First-principles data

Crystal, Symmetry, Case, lab value, Theory, Remark, Result
ZnPdY, No. 189, -, -, r2SCAN meta-GGA, -, Drude plasma frequency in the a direction 3.2 eV; plasma energy along the c axis 4.8 eV
Ag3Bi3SnS8, R-3m, -, -, r2SCAN meta-GGA, -, frequency of the most intense IR-active phonon 106 1/cm; maximum IR mode intensity 5181 km/mol; total IR intensity 10090 km/mol; max. polar LO freq. 268 1/cm
γ-MnS, P63mc, at 4.5 GPa, MnS (F-43m) at ambient pressure: volume 21.95 Å³/atom (diffraction), DFT (PBEsol), not the ground state, volume per atom 19.3 Å^3/atom
B2 CsI, -, cell and ions relaxed in r2SCAN+rVV10, "refractive index 1.7876 (CsCl structure, at 589 nm, 298 K)", "r²SCAN+rVV10 with independent particles and HSE06's gap, at long wavelengths", -, RI 1.84; birefringence Δn 0.000